DFT results

According to hybrid DFT (HSE06), Cs2SiH6 (P-3m1) has a computed widest gap near the Fermi level of 3.253 eV and a computed gap between filled and empty levels of 3.253 eV.
According to mTASK, Ge-site Li (Li_Ge) in alpha-cristobalite germanium oxide (1 out of 8) has a computed widest gap near the Fermi level of 4.337 eV and a computed gap between filled and empty levels of 0.064 eV. Experimentally, undoped GeO2 (amorphous) has an optical gap of 5.6 eV (absorption edge, fused glass).
According to hybrid DFT (HSE06), Ga2Lu2B4O11N (P1) has a computed widest gap near the Fermi level of 3.118 eV, a computed gap between filled and empty levels of 3.118 eV and a largest spin moment on one atom of 0.505 μB.
According to AK13, a neutral In vacancy in InAl3P3As (C2) (48-atom cell) has a computed widest gap near the Fermi level of 1.355 eV and a computed gap between filled and empty levels of 0.000 eV.
At the hybrid DFT (HSE06) level, Zn-site Sb (Sb_Zn) (site 2 of 2) in zinc orthosilicate (R-3) (1 out of 12) shows a computed widest gap near the Fermi level of 2.395 eV, a computed gap between filled and empty levels of 1.550 eV and a net spin moment of the cell of 1 μB. When undoped Zn2SiO4 (willemite, R-3) is measured, the band gap is 5.4 eV.
According to hybrid DFT (HSE06), a neutral Se vacancy in BeCdSe2 (P-4m2) (32-atom cell) has a computed widest gap near the Fermi level of 2.476 eV and a computed gap between filled and empty levels of 2.476 eV.
At the hybrid DFT (HSE06) level, Al-site Cd (Cd_Al) (site 1 of 3) in ordered In0.25Ga0.375Al0.375N (R3m) (16.7% Cd-doped) (remark: doubtful: the moment doesn't fit the electron count, so bands are partly filled on this k-mesh) shows a computed widest gap near the Fermi level of 1.289 eV, a computed gap between filled and empty levels of 0.000 eV, a net spin moment of the cell of 0.750 μB and a largest spin moment on one atom of 0.592 μB.
According to rMS-RPBEl, HgPbSSe (P3m1) has a computed widest gap near the Fermi level of 0.896 eV and a computed gap between filled and empty levels of 0.896 eV.
According to hybrid DFT (HSE06), Se-site Br (Br_Se) in HfCu2S2Se (P-1) (1 out of 4) has a computed widest gap near the Fermi level of 1.730 eV and a computed gap between filled and empty levels of 0.000 eV.
At the hybrid DFT (HSE06) level, ordered Ga0.875Al0.125As0.25Sb0.75 (Pm) shows a computed widest gap near the Fermi level of 0.442 eV and a computed gap between filled and empty levels of 0.442 eV.
According to GW (G₀W₀@r²SCAN), ordered Hg0.5Zn0.5Se (Pmn21) has a computed widest gap near the Fermi level of 0.468 eV and a computed gap between filled and empty levels of 0.468 eV.
According to hybrid DFT (HSE06), a neutral Ga-on-Si antisite (Ga_Si) (site 2 of 2) in GaCuSi2O6 (R3) (calculated in a cell of 40 atoms) has a computed widest gap near the Fermi level of 1.892 eV, a computed gap between filled and empty levels of 0.233 eV, a net spin moment of the cell of 1 μB and a largest spin moment on one atom of 0.282 μB.
According to hybrid DFT (HSE06), wurtz-stannite CdAg2SiS4 has a computed widest gap near the Fermi level of 2.237 eV and a computed gap between filled and empty levels of 2.237 eV. Experimentally, CdAg2SiS4 (Pmn21) has a band gap of 2.56 eV (powder, diffuse reflectance).
According to r²SCAN+D3(BJ), Cu-site Sn (Sn_Cu) in copper(I) dicyanamide (Cmcm) (1 out of 6) (remark: doubtful) has a computed widest gap near the Fermi level of 0.854 eV.
According to DD-PBE0, a neutral vacant S site (Va_S) (site 2 of 2) in Sn3PS4F3 (R3) (calculated in a cell of 33 atoms) has a computed widest gap near the Fermi level of 3.091 eV and a computed gap between filled and empty levels of 3.091 eV.
At the hybrid DFT (HSE06) level, Ga-site Cr (Cr_Ga) in GaInO3 II (1 out of 6) (remark: doubtful) shows a computed widest gap near the Fermi level of 1.451 eV and a computed gap between filled and empty levels of 1.451 eV. In the lab, undoped GaInO3 (β-Ga2O3 type, C2/m) shows a band gap of 3.3 eV (approximate).
At the hybrid DFT (HSE06) level, In-site Sn (Sn_In) (next to 4 As) in ordered In0.5Al0.5P0.25As0.75 (Pmm2) (1 out of 8) shows a computed widest gap near the Fermi level of 1.371 eV and a computed gap between filled and empty levels of 0.000 eV.